1. IrNiCu₂ (P4mm): PBEsol+DMFT γ 11.124 mJ/(mol K²)
2. NiNb (P2₁/m), at the lattice parameters of NiHf: PBEsol+DMFT γ 6.326 mJ/(mol K²)
3. cubic ruthenium ditelluride (RuTe2): DFT-PBEsol lowest optical phonon frequency at Γ (imaginary shown as negative) 100.2 cm-1, αV/3 (300 K) 6.976 ppm/K, mode-averaged Grüneisen parameter at T = 300 K 1.544, heat capacity at constant pressure (300 K) 71.46 J/(mol K), absolute entropy at 298.15 K 96.87 J/(mol K); vs expt.: heat capacity 72.42 J/(mol K) (powder, 298.15 K, adiabatic calorimetry), standard entropy 94.95 J/(mol K) (powder, 298.15 K, adiabatic calorimetry)
4. Ni2IrGe (P4/mmm): DFT-r2SCAN energy above the convex hull 42 meV/atom, crystal binding energy relative to isolated atoms 5.25 eV per atom, DOS at EF 0.42 per eV per atom, bare linear specific-heat coefficient γb 3.96 mJ/(mol K²), ρ 12.92 g/cc, formation energy per atom including spin-orbit coupling -0.172 eV per atom
5. B19 MoRh (Pmma): DFT-PBEsol lowest optical phonon frequency at Γ (imaginary shown as negative) 79.44 cm-1, αV/3 (300 K) 6.821 ppm/K, mode-averaged Grüneisen parameter at T = 300 K 2.174, heat capacity at constant pressure (300 K) 48.44 J/(mol K), absolute entropy at 298.15 K 60.72 J/(mol K)
6. Pd₂Pt₇ (P3̄1m): DFT-r2SCAN energy above the convex hull 9 meV/atom, crystal binding energy relative to isolated atoms 5.35 eV per atom, DOS at EF 1.84 per eV per atom, bare linear specific-heat coefficient γb 38.97 mJ/(mol K²), ρ 19.17 g/cc, formation energy per atom including spin-orbit coupling -0.025 eV per atom
7. NiIrGa (Cm): DFT-r2SCAN energy above the convex hull 23 meV/atom, crystal binding energy relative to isolated atoms 5.17 eV per atom, DOS at EF 0.49 per eV per atom, bare linear specific-heat coefficient γb 3.48 mJ/(mol K²), ρ 13.78 g/cc, formation energy per atom including spin-orbit coupling -0.290 eV per atom
8. Ta₂Fe₂₁B₆ (Fm3̄m): DFT-r2SCAN energy above the convex hull 51 meV/atom, crystal binding energy relative to isolated atoms 5.38 eV per atom, DOS at EF 0.68 per eV per atom, bare linear specific-heat coefficient γb 46.4 mJ/(mol K²), ρ 8.64 g/cc, formation energy per atom including spin-orbit coupling -0.175 eV per atom
9. Sc₃PSe₂ (C2/m): DFT-r2SCAN energy above the convex hull 1 meV/atom, crystal binding energy relative to isolated atoms 5.28 eV per atom, DOS at EF 0.47 per eV per atom, bare linear specific-heat coefficient γb 6.72 mJ/(mol K²), ρ 4.50 g/cc
10. Sc₃Ru₂In₃ (P6̄2m): PBEsol+DMFT γ 16.392 mJ/(mol K²)
11. LaCuO3 (Pnma): r2SCAN+U, harmonic ω_upper/ω_lower of the lowest-lying phonon gap (r2SCAN+U, 1 if none) 1, zero-point energy (r2SCAN+U) 57.8 meV/atom, S_vib (298 K, r2SCAN+U) 109.0 J/(mol K)
12. PdBiSb (Pmn21): r2SCAN+rVV10 energy above the convex hull 17 meV/atom, crystal binding energy relative to isolated atoms 3.53 eV per atom, DOS at EF 0.43 per eV per atom, bare linear specific-heat coefficient γb 3.06 mJ/(mol K²), ρ 9.69 g/cc, formation energy per atom including spin-orbit coupling -0.250 eV per atom
13. TaNb₂Co₉ (R3̄m): DFT-r2SCAN energy above the convex hull 35 meV/atom, crystal binding energy relative to isolated atoms 5.32 eV per atom, DOS at EF 0.71 per eV per atom, bare linear specific-heat coefficient γb 19.9 mJ/(mol K²), ρ 10.46 g/cc, formation energy per atom including spin-orbit coupling -0.044 eV per atom
14. Ca₂Mg(PO₄)₂·2H₂O (P1̄): DFT-r2SCAN isochoric heat capacity CV at T = 50 K 28 J/(mol K), isochoric heat capacity CV at T = 100 K 104 J/(mol K), isochoric heat capacity CV at T = 200 K 209 J/(mol K), isochoric heat capacity CV at T = 298 K 274 J/(mol K), isochoric heat capacity CV at T = 600 K 372 J/(mol K), isochoric heat capacity CV at T = 1000 K 418 J/(mol K)
15. YSc₂Zr₃N₆ (C2/m): DFT-r2SCAN energy above the convex hull 26 meV/atom, crystal binding energy relative to isolated atoms 6.87 eV per atom, DOS at EF 0.25 per eV per atom, bare linear specific-heat coefficient γb 7.0 mJ/(mol K²), ρ 6.08 g/cc
16. V₂RhC (R3̄m): DFT-r2SCAN energy above the convex hull 25 meV/atom, crystal binding energy relative to isolated atoms 6.14 eV per atom, DOS at EF 0.83 per eV per atom, bare linear specific-heat coefficient γb 7.84 mJ/(mol K²), ρ 7.90 g/cc
17. Pt₂Sn₃ with 4 of 8 Pt atoms replaced by Au and 6 of 12 Sn atoms by Al: DFT-r2SCAN (remark: it fails the test of stability) volume change on formation from the elements 2.54 %, enthalpy of formation from the elements -0.5620 eV/atom, E_hull (compound itself excluded from the hull) 0.0695 eV/atom
18. TaNb₂Al (P4/mmm): PBEsol+DMFT γ 6.564 mJ/(mol K²)
19. Ag₄Zn₃ (I4/mmm): r2SCAN, harmonic, at constant volume constant-volume heat capacity at 298 K (r2SCAN, harmonic approximation) 170.1 J/(mol K)
20. Co3IrGa4 (I4/mmm): DFT-r2SCAN energy above the convex hull 33 meV/atom, crystal binding energy relative to isolated atoms 4.33 eV per atom, DOS at EF 0.28 per eV per atom, bare linear specific-heat coefficient γb 5.20 mJ/(mol K²), ρ 10.9 g/cc, formation energy per atom including spin-orbit coupling -0.243 eV per atom
21. full-Heusler Fe₂MnSi: DFT-r2SCAN energy above the convex hull 84 meV/atom, crystal binding energy relative to isolated atoms 4.49 eV per atom, DOS at EF 0.58 per eV per atom, bare linear specific-heat coefficient γb 5.48 mJ/(mol K²), ρ 7.49 g/cc
22. Hf₂AsN (R3m): DFT-r2SCAN energy above the convex hull 114 meV/atom, crystal binding energy relative to isolated atoms 6.52 eV per atom, DOS at EF 0.07 per eV per atom, bare linear specific-heat coefficient γb 0.64 mJ/(mol K²), ρ 12.12 g/cc, formation energy per atom including spin-orbit coupling -1.418 eV per atom
23. Y₃MgRu (Fmmm): DFT-r2SCAN energy above the convex hull 30 meV/atom, crystal binding energy relative to isolated atoms 4.30 eV per atom, DOS at EF 0.93 per eV per atom, bare linear specific-heat coefficient γb 10.95 mJ/(mol K²), ρ 4.97 g/cc
24. YV2Ga2 (I4/mmm): PBEsol+DMFT γ 17.640 mJ/(mol K²)